Computed values

Formula & Space group & Case & Method & Remark & Result & experiment \\
\hline
Sr2AcCoO5 & I4/mcm & - & r2SCAN+U & - & conduction-band density-of-states effective mass 24 m0; conduction-band effective DOS at 300 K 2.9e+21 per cm³; splitting between the lowest CB and the next like-spin CB 0.00 eV; hole effective mass 1.9 m0; mh* (DOS) 2.5 m0; NV (300 K) 9.9e+19 per cm³ & - \\
Sc2WO6 & P321 & - & r²SCAN & - & Sc 3d orbital occupancy per atom 1.1; Sc 3d-band center vs. VBM (occupied states) -2.59 eV; W 5d orbital occupancy per atom 3.0; W 5d-band center vs. VBM (occupied states) -4.19 eV; O 2p orbital occupancy per atom 4.9; O 2p-band center vs. VBM (occupied states) -2.08 eV & - \\
Sc3PdAl2 & P4/mmm & - & r²SCAN & - & elastic stiffness C11 126 GPa; elastic stiffness C12 79.2 GPa; elastic stiffness C13 75.6 GPa; elastic stiffness C33 115 GPa; elastic stiffness C44 66.2 GPa; elastic stiffness C66 78.0 GPa & - \\
AgInS2 (silver indium sulfide) & R-3m & - & r²SCAN & - & Pugh ratio (K/G) 3.66; longitudinal speed of sound 4.18 km s⁻¹; shear wave velocity 1.87 km s⁻¹; average elastic wave velocity vm 2.11 km s⁻¹; TD 232 K; minimal lattice thermal conductivity (k_min) 0.60 W m⁻¹ K⁻¹ & AgInS2 (chalcopyrite, I-42d): Debye temperature 201 K \\
Ga2TeS4 & I4/m & O_S, under the most favorable growth conditions for the defect & r2SCAN+rVV10 with HSE06 band edges & further charges may be stable & formation energy (EF = Eg/2) 0.99 eV & - \\
Ba2PdZn4Ga3 & P-4m2 & - & r²SCAN & - & average volume per atom 22 Å³ per atom & - \\
Cu2BeSnS4 & I-42m & - & HSE & - & calculated bandgap 1.2 eV & - \\
α-PbO2-type germania & - & electron trapped by its own lattice distortion & r²SCAN & no self-trapped carrier was found & trapping energy 0.00 eV & - \\
Pt7Al & Fm-3m & Ga_Al, site fraction 1/4 & MACE-MPA-0 (machine-learned potential) & - & ΔE_sub 0.9 eV & - \\
Mg2PbGeN4 & Pmn2_1 & - & GGA-PBEsol & - & Debye temperature derived from elastic moduli 460.3 K & - \\
stillwellite-type strontium borophosphate & P3_221 & - & MACE-MPA-0 (machine-learned potential) & - & average volume per atom 12 Å³ per atom & volume 11.75 Å³/atom (diffraction) \\
H interstitial at the Pt(311)/GaN(10-10) interface & - & areal density 0.67 × 10¹⁴ cm⁻² & r²SCAN & an idealized interface; this method failed its lab check on Si and Ge & ΔφBn, doped minus clean interface -0.05 eV & - \\